Simulation summary

According to DFT-r2SCAN, the (100) surface of Li2PtSb [F-43m] (ending in LiPt over LiSb and, on the other side, ending in LiSb over LiPt) has an average surface energy of 0.91 J/m2 and an average isotropic surface stress (positive = tensile) of 0.7 N/m.
According to PBEsol+DMFT at 600 K with a fixed double counting, Mn₃Ni₉Ga₄ [P4/mmm] has a proportion of states on the magnetic ions at the poorer edge of the DMFT band gap, defined as 0 if the gap is absent or set by a broad band of 0.00 %.
According to r2SCAN+rVV10, Pb(001) on Li-ended LiAlO2(101) (γ-LiAlO2 structure) has a separation between the metal and substrate slabs of 2.13 Å.
At the DFT-r2SCAN level, RbSmP4O12 [C2/c] (at 300 K) shows a κ_L along a in a single 100 nm grain of 1.3 W/(m K), a single-grain lattice thermal conductivity κ_l (b axis, 100 nm grain) of 1.2 W/(m K) and a lattice contribution to the thermal conductivity along c within one grain of size 100 nm of 1.0 W/(m K).
According to LAK, inverse spinel nickel ferrite [Imma] (remark: without LO-TO splitting) has a highest Γ-point phonon frequency of 678 cm⁻¹. In the lab, NiFe2O4 (alloy, Fd-3m) shows a highest zone-centre phonon of 705 cm⁻¹ (295 K, polarized Raman).
According to DFT-r2SCAN, LaMgFe₂Al₇ [Pbam] has a La 5d PDOS at E_F (states/eV/La atom) of 0.25, a La 4f PDOS at E_F (states/eV/La atom) of 0.14, a Fe 3d PDOS at E_F (states/eV/Fe atom) of 0.97 and an Al 3p PDOS at E_F (states/eV/Al atom) of 0.22.
According to DFT-r2SCAN, ZnSe2O5 [Pbcn] (at 300 K) has an upper cut-off frequency enclosing 50% of the integrated spectral thermal conductivity κ(ω) of 47 cm⁻¹ and an upper cut-off frequency enclosing 90% of the integrated spectral thermal conductivity κ(ω) of 163 cm⁻¹.
At the r2SCAN with HSE06 band edges level, a Ca-on-Cs antisite (Ca_Cs) in cubic perovskite cesium calcium fluoride shows a trap level E_t − E_v (+1/0) of 8.04 eV, a donor ionization energy (+1/0) of 1.20 eV, an acceptor ionization energy (0/-1) of 8.58 eV and a trap depth E_c − E_t (0/-1) of 0.66 eV.
At the DFT-r2SCAN level, La₃AgSiSe₇ [P6₃] (600 K) shows a κ_L along a in a single 100 nm grain of 0.62 W/(m K), a single-grain lattice thermal conductivity κ_l (b axis, 100 nm grain) of 0.62 W/(m K) and a lattice contribution to the thermal conductivity along c within one grain of size 100 nm of 0.90 W/(m K).
At the DFT-r2SCAN level, Sc2TiCo3 [Cmmm] shows a CIELAB lightness L* of 76, a CIELAB a* of -2, a b* value of -5 and a metric chroma C*_ab of 5.
According to r2SCAN+rVV10, C₁₂H₇CeN₂O₇ [Cc] has a shortest O–H bond length of 0.97 Å, a shortest C–H bond length of 1.08 Å, a shortest C–O bond length of 1.26 Å, a shortest C–N bond length of 1.34 Å and a shortest Ce–O bond length of 2.41 Å.
According to r2SCAN+rVV10 with HSE06 band edges, the P6₃/mmc InGaO₃(0001)/C2/m magnesium metavanadate (101̄) interface has a valence-band offset (InGaO₃ minus MgV₂O₆) of -0.07 eV and a conduction-band offset (InGaO₃ minus MgV₂O₆) of -0.76 eV.
At the DFT-r2SCAN level, MgZrRh [P4/nmm] shows a shortest Zr–Rh bond length of 2.75 Å and a shortest Mg–Rh bond length of 2.79 Å.
According to r2SCAN+rVV10, C5H12CdCl3N [Cc] has an E above hull of 54 meV/atom, an atomization energy per atom of 3.94 eV atom⁻¹ and a ρ_calc of 2.20 g cm⁻³.
At the r2SCAN + SOC level, ZnSnSbAs [R3m] (remark: The undoped crystal's own electrons and holes change the coefficient by 10 μV/K or more up to 10¹⁹ per cm³ at 300 K, up to 10²⁰ at 600 K and up to 10²⁰ at 900 K, and the second set's often at heavier doping and lower temperature too. Those values, of which some even have their sign reversed, hang on the overlap, and on giving electrons and holes the same relaxation time. r2SCAN can close a real gap. HSE06 gives these bands a gap of 0.24 eV) shows an intrinsic Seebeck coefficient at 300 K with DOS scattering of 8 μV K⁻¹, an intrinsic Seebeck coefficient at 600 K with DOS scattering of -31 μV K⁻¹ and an intrinsic Seebeck coefficient at 900 K with DOS scattering of -46 μV K⁻¹.
At the r2SCAN+rVV10 level, GeSi₂As₃ [C2/m] shows a m_e* at 15° from the ab-plane normal of 0.22 m_0, an electron m* at 15° relative to the a axis of 0.46 m_0 and an electron effective mass along b of 0.61 m_0.
At the DFT-r2SCAN level, Co₈₉Zr₁₁ metallic glass (at.%) (remark: a learned potential made the glass; some cells are partly ordered) shows a constant-volume specific heat (harmonic approximation, 100 K) of 0.229 J/g·K, a constant-volume specific heat (harmonic approximation, 150 K) of 0.303 J/g·K, a constant-volume specific heat (harmonic approximation, 200 K) of 0.339 J/g·K, a constant-volume specific heat (harmonic approximation, 250 K) of 0.359 J/g·K, a constant-volume specific heat (harmonic approximation, 300 K) of 0.370 J/g·K and a constant-volume specific heat (harmonic approximation, 400 K) of 0.382 J/g·K.
According to SG4, Ca₃Au₂AgAl₃ [P6̄2m] (constrained to the Ca₃Au₂AgIn₃ lattice) (remark: doubtful) has a near-Fermi-level density of states (DOS, window half-width ≈ 0.2 eV) of 0.538 states/eV per atom.
According to DFT-r2SCAN, Zn₂In₂O₅ [R3m] has a max. EO coefficient r_ij of 1.52 pm/V, a largest EO figure of merit n³r of 13.9 pm/V and a largest electro-optic n³r normalised to the permittivity along the field of 0.71 pm/V.
According to DFT-PBEsol, Hg₂Cd₄S₃Se₃ [P3m1] has a formation enthalpy of -0.4 eV atom⁻¹.
According to DFT-r2SCAN, Zr₅InPb₃ [P6₃/mcm] has a cell volume per atom of 23 A^3/atom.
According to r2SCAN+rVV10 shifted to the HSE06 gap, Cs2Ag2BaCl6 [C2/m] has a long-wavelength refractive index of 1.70, an electronic dielectric constant of 2.88, a n at 589 nm of 1.72, a Δn (long-wavelength limit) of 0.052, a birefringence at 589 nm of 0.056 and a reciprocal dispersive power of 38.
At the r2SCAN+rVV10 level, Nb₃SeBr₆Cl [P3m1] shows a main component V_zz of the EFG tensor at Cl of -5.74 ×10²¹ V/m², a η_Q(Cl) of 0.00, an unsigned quadrupole coupling constant (QCC) of Cl of 11.3 MHz and a Cl NQR frequency ν_NQR (highest line) of 5.67 MHz.
At the DFT-r2SCAN level, SnV₄S₈ [F4̄3m] shows a K/μ of 1.56, a longitudinal wave speed c_L of 5.38 km s⁻¹, a shear sound velocity of 3.16 km s⁻¹, an average sound speed v_avg of 3.50 km s⁻¹, a T_Debye of 390 K and a κ_ph,min of 0.91 W/(m K).
According to r2SCAN+rVV10, Cs₂La₂PaSe₆ [C2/m] has a root-mean-square displacement of protactinium atoms along a at 298 K of 0.092 Å, a u_rms(Pa) along b at 298 K of 0.088 Å, an rms vibrational amplitude of protactinium in the c direction at 298 K of 0.115 Å, a root-mean-square displacement of selenium atoms along a at 298 K of 0.113 Å, a u_rms(Se) along b at 298 K of 0.112 Å and an rms vibrational amplitude of selenium in the c direction at 298 K of 0.119 Å.
According to DFT-PBEsol, IrGe [P6₃/mmc] has a near-Fermi-level density of states (DOS, window half-width ≈ 0.4 eV) of 0.359 states/eV per atom, a polycrystalline shear modulus in the Voigt-Reuss-Hill approximation of 71.88 GPa, an E_Hill of 193.6 GPa, a c11 of 251.4 GPa, a c12 of 185.4 GPa and a c13 of 153.6 GPa.
At the r2SCAN+rVV10 with HSE06 band edges level, a native Mg interstitial (Mgᵢ) in α-magnesium bismuthide (at the defect's most favorable μ limit) (remark: further charges may be stable) shows a defect formation energy E^f for a mid-gap Fermi level of 0.64 eV.
According to DFT-PBEsol, Sc₂Ti₆N [Fm3̄m] (uniaxial strain ∥ [001]: +3%) has a near-Fermi-level density of states (DOS, window half-width ≈ 0.2 eV) of 1.344 states/eV per atom, a strain-induced change in total energy of 3.083 meV/atom and a longitudinal stress in uniaxial tension (+) or compression (−) of 1.838 GPa.
At the DFT-r2SCAN level, a (111̄) slab of LaCuS₂ [P2₁/c] shows a surface energy per unit area of 0.5 J/m2.
At the r2SCAN+rVV10 level, P4/nmm actinium oxybromide (001) with a P3₁21 tellurium(101̄0) overlayer shows a separation work of 0.23 J/m2, a shortest interatomic distance across the interface of 3.57 Å and an interface dipole Δ of -0.10 eV.
At the DFT-r2SCAN level, Sc5GaN6 [P2/m] shows a lowest optical phonon frequency at Γ (imaginary shown as negative) of 92.21 cm⁻¹.
At the DFT-r2SCAN level, CuGeC [P3] shows a formation enthalpy of 0.1 eV atom⁻¹.